Calculated properties

- Na2CdGe2S6 in No. 9: GGA-PBEsol lattice constant a 7.300 Å, lattice constant b 12.649 Å, cell angle β 99.08 degrees
- wurtzite-stannite Cu2ZnGeS4 in No. 31, -1.6% [010] uniaxial strain: r²SCAN lattice constant a 7.464 Å, lattice constant b 6.375 Å, lattice constant c 6.186 Å, density 4.438 g/cm³, mean distance to the nearest neighbour 2.259 Å, shortest distance from Cu to its first shell of neighbours 2.270 Å; vs experiment: Cu2ZnGeS4 (Pmn21): a = 7.509, b = 6.479, c = 6.192 Å (powder, on the paper's own axes); unstrained Cu2ZnGeS4 (orthorhombic, Pmn21): density = 4.37 g/cm³ (experimental density)
- MnFe2Al in No. 139, tin substituting for manganese, 1/8 substitution: GGA-PBEsol lattice constant a 3.991 Å, lattice constant c 5.635 Å, mean distance from the doped site to its 8 nearest neighbours 2.511 Å, change in volume per atom 2.466 %
- Mg2Cd3ZnS6 in No. 156, indium substituting for cadmium (site 1 of 3), 1/12 substitution: r²SCAN lattice constant a 4.056 Å, lattice constant c 19.94 Å, mean distance from the doped site to its 4 nearest neighbours 2.603 Å, change in volume per atom 0.740 %